Simulation summary

formula & space group & case & expt. & functional & remark & result \\
\hline
stishovite (O$_{2}$Si) & P4$_{2}$/mnm, tetragonal & - & volume = 7.79 Å³/atom (diffraction) & AM05 & - & volume 7.9 Å³/atom \\
Li-Mg-Ga compound LiMgGa & Cmcm, orthorhombic & - & - & r2SCAN & - & volume 17.4 Å³/atom \\
TaNb$_{2}$Br$_{7}$ (tantalum niobium bromide) & I4/mmm, tetragonal & spin polarisation off & - & r2SCAN+D4 & - & density 5.32 g/cm³ \\
AuCu3-type LaPd$_{3}$ & - & -3.6% biaxial strain parallel to (001) & - & AM05 & - & density of states within about 0.2 eV of the Fermi level 0.264 states/eV per atom; mean Fermi velocity 6.939 10⁵ m/s; energy relative to the unstrained cell 28.56 meV/atom; mean in-plane stress, positive in tension -8.062 GPa \\
Co$_{5}$S$_{8}$ (cobalt sulfide) & F$\bar{4}$3m, cubic & - & - & r2SCAN & - & density 4.46 g/cm³; energy above competing phases 52 meV/atom; cohesive energy 4.09 eV/atom; states at Fermi level 0.38 per eV per atom \\
zinc-blende InP & F-43m & -0.75% biaxial strain in the (001) plane & unstrained InP (F-43m): hole mass = 0.64 m_e (weighted average) & RPBE & - & hole mass (harmonic mean over directions) 0.095 m_e; energy relative to the unstrained cell 0.890 meV/atom; mean in-plane stress, positive in tension -0.642 GPa \\
Bi$_{2}$CTi$_{2}$ & R$\bar{3}$m, rhombohedral & - & - & LDA & - & calculated band gap 0.00 eV \\
KAuSb (potassium gold antimonide) & P6$_{3}$/mmc, hexagonal & - & - & r2SCAN+rVV10 & - & density 6.37 g/cm³; cohesive energy 2.91 eV/atom; states at Fermi level 0.55 per eV per atom \\
NbMnP (niobium manganese phosphide) & Pnma, orthorhombic & (0 1 0) surface, film thickness 3.6 Å & - & PBE & - & mean distance to the nearest neighbour 2.420 Å; distance between the film's outermost nuclei 2.272 Å; shortest distance between two atoms 2.386 Å \\
MgMn$_{3}$Te$_{4}$ (magnesium manganese telluride) & Pmma, orthorhombic & - & - & r2SCAN+rVV10 & - & calculated least direct gap 1.02 eV \\
Sr$_{7}$Mn$_{3}$F$_{20}$ (strontium manganese fluoride) & R$\bar{3}$m, rhombohedral & - & - & r2SCAN+U & - & density 4.33 g/cm³; energy above competing phases 34 meV/atom \\
NaAlSi3O8 & P2 & - & NaAlSi3O8 (albite, P-1): density = 2630 kg/m³, or 2.63 g/cm³ (298 K) & r2SCAN & - & density 2.39 g/cm³; cohesive energy 6.15 eV/atom \\
delta′-NbN & P63/mmc & +2.4% biaxial strain in the (0001) plane & unstrained NbN (phase not stated): resistivity = 60 μΩ cm (293 K), resistivity = 78 μΩ cm, electron–phonon coupling constant = 0.95 (femtosecond pump-probe reflectivity) & r2SCAN & - & resistivity from phonons at 300 K (in the basal plane) 20.84 μΩ cm; resistivity from phonons at 300 K (along c) 16.30 μΩ cm; electron-phonon coupling constant λ 0.219; electrons' mean free path at 300 K 12.90 nm \\
CsAu$_{3}$S$_{2}$ (cesium gold sulfide) & P$\bar{3}$m1, trigonal & carriers: holes & - & PBEsol, with HSE06's band energies & - & acoustic phonons' share of the holes' resistance, to the nearest 5% 15 %; holes' density-of-states mass on HSE06's bands 0.64 mₑ \\
LaCoO3 & Pnma & - & LaCoO3 (phase not stated): saturation moment per atom = 0.14 μB (film, 10 K, epitaxially strained on LSAT(111)) & r2SCAN+U & - & magnetisation 0.40 T; size of the spin polarisation at Fermi level 100 % \\
ZrTc2 & P63/mmc & (0001) surface & - & r2SCAN & - & surface energy 2.64 J/m2 \\
BAlN2 & P-4m2 & - & - & PBEsol & - & volume 8.1 Å³/atom \\
SnSi2 & Imm2 & (010) surface, 18.6 Å film, hydrogen-capped & - & WC & - & surface electron affinity 3.92 eV \\
Pt$_{2}$B (platinum boride) & P6$_{3}$/mmc, hexagonal & - & - & PBE & - & density 17.07 g/cm³; energy above competing phases 73 meV/atom; cohesive energy 5.96 eV/atom; states at Fermi level 0.65 per eV per atom \\
Cs$_{3}$NaCl$_{4}$ (cesium sodium chloride) & Pm$\bar{3}$m, cubic & - & - & PBEsol & - & shear modulus (Hill average) 7.25 GPa; Young's modulus (Hill average) 18.87 GPa; highest zone-centre vibration of the computed cell 133.4 cm⁻¹; Poisson's ratio (Hill average) 0.302; longitudinal speed of sound in a polycrystal 2.879 km/s; transverse speed of sound in a polycrystal 1.534 km/s \\
BrCl$_{2}$La$_{2}$ & C2/m, monoclinic & - & - & HSEsol & - & energy of formation -2.03 eV/atom \\
HoHg & Pm-3m & - & - & a learned potential, quasi-harmonic to first order, on a structure that the potential relaxed and DFT didn't & - & mean linear thermal expansion at 300 K by a learned potential 12.1 10⁻⁶/K; mean linear thermal expansion from 300 to 1000 K by a learned potential 12.2 10⁻⁶/K; mean Grüneisen parameter at 300 K by a learned potential 1.63; thermal pressure coefficient at 300 K by a learned potential 2.75 MPa/K; thermal expansion along a at 300 K by a learned potential 12.1 10⁻⁶/K; thermal expansion along b at 300 K by a learned potential 12.1 10⁻⁶/K \\
K3BeF5 & I4/mcm & - & - & r2SCAN+rVV10 & - & lowest optical vibration at Γ 64 cm⁻¹; highest vibration at Γ, with the longitudinal shift 900 cm⁻¹ \\
Rb$_{2}$Te$_{3}$ (rubidium telluride) & Pnma, orthorhombic & - & - & r2SCAN & without LO-TO splitting & top optical phonon 158 cm-1 \\